Formula  Space group  Case  Method  Remark  Result  experiment
AlZnPS  No. 31  -  HSE06  -  calculated band gap 2.91 eV  -
Ru2NiSc3  No. 65  -  r2SCAN  -  ΔHf -0.59 eV/atom  -
orthorhombic YF3  -  Ca_Y, in the growth that favours it most  r2SCAN with HSE06 band edges  further charges may be stable  defect formation energy E^f for a mid-gap Fermi level -1.81 eV  -
InTaTiC  No. 187  -  BLYP  -  cell volume per atom 16.0 A^3/atom  -
Zn4ScY  No. 191  -  r2SCAN  -  Vzz(Y) -5.41 ×10²¹ V/m²; electric field gradient asymmetry η at the yttrium nucleus 0.00; Vzz(Sc) -0.63 ×10²¹ V/m²; electric field gradient asymmetry η at the scandium nucleus 0.00; magnitude of the Sc quadrupole coupling constant 3.33 MHz; Sc NQR frequency ν_NQR (highest line) 0.714 MHz  -
C10H12O3  No. 4  -  r2SCAN+rVV10  -  electron band mass 4.10 mₑ  -
VOCl  -  ultrathin sheet  HSEsol  -  largest single-site spin moment (m_max) 1.871 Bohr magnetons  -
CrTlO4  No. 62  -  HSE06  -  calculated band gap 3.04 eV  -
Y2Mo4O15  P21/c  electrons  r2SCAN + spin-orbit coupling  -  S at carrier concentration 1e+18 cm⁻³ and T = 300 K -622 uV/K; S at carrier concentration 1e+19 cm⁻³ and T = 300 K -425 uV/K; S at carrier concentration 1e+20 cm⁻³ and T = 300 K -231 uV/K; S at carrier concentration 1e+21 cm⁻³ and T = 300 K -55 uV/K  -
Hg0.5Zn0.5Se0.5Te0.5/GaSb, strained to GaSb (110)  -  -  HSE06 + spin-orbit coupling  -  band offset VBM(Hg0.5Zn0.5Se0.5Te0.5) − VBM(GaSb) -0.721 eV; calculated Eg(Hg0.5Zn0.5Se0.5Te0.5) 0.671 eV; calculated Eg(GaSb) 0.593 eV  -
ScNdO3  No. 62  -  HSE06  -  cell volume per atom 12.9 A^3/atom  volume = 12.91 Å³/atom (diffraction)
Mo0.375Al0.625P  No. 216  random substitutional alloy  r2SCAN  The cell didn't keep the structure that is given, since its atoms lie 0.36 Å (rms) from their sites, so its values are those of a distorted form  cell volume per atom 19.9 A^3/atom  -